Computed values

* La3BeTiS7 (P63): r2SCAN slope of Eg versus pressure -25.1 meV/GPa, computed band gap volume deformation potential 1.54 eV, computed hydrostatic deformation potential of the lowest direct gap (dE/d ln V) 1.32 eV, d ln M/d ln V 2.38, bulk modulus 61.4 GPa
* Na2Be2Si3O9 (Pnma, no. 62): r2SCAN slope of Eg versus pressure 46.0 meV/GPa, computed band gap volume deformation potential -3.33 eV, computed hydrostatic deformation potential of the lowest direct gap (dE/d ln V) -3.33 eV, bulk modulus 72.5 GPa
* MgWO4 (Pbcn, no. 60): r2SCAN slope of Eg versus pressure -18.9 meV/GPa, computed band gap volume deformation potential 2.35 eV, computed hydrostatic deformation potential of the lowest direct gap (dE/d ln V) 2.73 eV, bulk modulus 124 GPa [lab value: MgWO4 (wolframite, P2/c): pressure slope of the gap 13 meV/GPa (single crystal, direct gap, approximate slope, up to 10 GPa, optical absorption), bulk modulus 160 GPa (powder, high-pressure x-ray diffraction)]
* EuAl2Se4 (Cccm, no. 66): r²SCAN+rVV10 slope of Eg versus pressure -94.1 meV/GPa, computed band gap volume deformation potential 3.45 eV, computed hydrostatic deformation potential of the lowest direct gap (dE/d ln V) 3.45 eV, d ln M/d ln V 0.01, bulk modulus 36.7 GPa
* Bi3CrO7 (C2221): r²SCAN+U slope of Eg versus pressure -7.5 meV/GPa, computed band gap volume deformation potential 1.02 eV, computed hydrostatic deformation potential of the lowest direct gap (dE/d ln V) -0.40 eV, d ln M/d ln V 0.08, bulk modulus 136 GPa
* BaLa2IrO6(O2) (P2/m, no. 10): r2SCAN slope of Eg versus pressure -12.6 meV/GPa, computed band gap volume deformation potential 1.50 eV, computed hydrostatic deformation potential of the lowest direct gap (dE/d ln V) 1.52 eV, d ln M/d ln V 0.26, bulk modulus 120 GPa
* Ca3MoO6 (R-3): r2SCAN slope of Eg versus pressure 15.6 meV/GPa, computed band gap volume deformation potential -1.83 eV, computed hydrostatic deformation potential of the lowest direct gap (dE/d ln V) -1.83 eV, bulk modulus 117 GPa
* InSe2 (C2/m, no. 12): r²SCAN+rVV10 slope of Eg versus pressure -5.4 meV/GPa, computed band gap volume deformation potential 0.17 eV, computed hydrostatic deformation potential of the lowest direct gap (dE/d ln V) 3.45 eV, bulk modulus 30.7 GPa